DFT results

1. Nb7O8 (Cmmm), (010) surface: r2SCAN work function 3.04 eV
2. orthorhombic zinc germanium nitride: vdW-DF3-opt2 lattice constant a 5.471 Å, lattice constant b 6.444 Å, lattice constant c 5.217 Å; vs experimental value: a = 5.467, b = 6.446, c = 5.191 Å (powder XRD, on the paper's own axes)
3. cubic Sr2ZnMoO6: r2SCAN elastic constant (C11) 234 GPa, elastic constant (C12) 111 GPa, elastic constant (C44) 81.1 GPa
4. monoclinic Ba2LaBiO6 (No. 12), conduction-band electrons: HSE06 + spin-orbit coupling highest power factor over relaxation time (300 K) 5.8 ×10¹⁰ W/(m K² s), highest power factor over relaxation time (600 K) 19 ×10¹⁰ W/(m K² s), highest power factor over relaxation time (900 K) 34 ×10¹⁰ W/(m K² s)
5. orthorhombic Y5Rh2In4 (No. 55), (100)-oriented surface, In termination above 2 Y: r2SCAN work function 3.58 eV
6. orthorhombic TmAu3 (No. 59): r2SCAN plasma frequency 4.97 eV, rms Fermi velocity 7.54 ×10⁵ m/s, resistivity times mean free path 16.1 ×10⁻¹⁶ Ω m², lowest plasma frequency 4.53 eV, highest plasma frequency 5.23 eV, resistivity times mean free path along best axis 14.7 ×10⁻¹⁶ Ω m²
7. tetragonal Mg2SiGeBi4 (No. 82): SG4 calculated band gap 0.00 eV
8. tetragonal ZrSiC2 (No. 115): PBEsol formation energy 0.07 eV per atom
9. rhombohedral Ca2Ni6SiP (No. 166): r2SCAN plasma frequency 3.17 eV, rms Fermi velocity 3.59 ×10⁵ m/s, resistivity times mean free path 18.7 ×10⁻¹⁶ Ω m², lowest plasma frequency 2.12 eV, highest plasma frequency 3.58 eV, resistivity times mean free path along best axis 14.8 ×10⁻¹⁶ Ω m²
10. hexagonal YCu3Au2 (No. 191): r2SCAN bulk modulus 129 GPa
11. orthorhombic Mg2ZnSeS2 (No. 36), substitutional nitrogen on the sulfur site: HSE06 transition level above valence band (+3/0) 0.38 eV, transition level below conduction band (+3/0) 3.43 eV, transition level above valence band (0/-1) 0.71 eV, transition level below conduction band (0/-1) 3.10 eV
12. NbNi3/AlGaSb2(001): r2SCAN interface energy 0.60 J/m²
13. tetragonal Ba4Zr3O10 (No. 139), zirconium-on-barium antisite defect, Wyckoff 4e, x = 0, y = 0, z = 0.3: DD-RSH-CAM (remark: further charges may be stable) transition level above valence band (+2/+1) 5.19 eV, transition level below conduction band (+2/+1) 0.72 eV, transition level above valence band (+1/0) 5.28 eV, transition level below conduction band (+1/0) 0.62 eV
14. cubic Si(110)/rhombohedral LaAlO3(10-14): r²SCAN+rVV10 work of separation 2.07 J/m², shortest distance across 1.75 Å, interface dipole 2.46 eV
15. CsHf3Sb5 (P6/mmm): r2SCAN volume 32.2 Å³ per atom
16. monoclinic K2PuF7 (No. 15): r2SCAN electron effective mass 25.00 electron masses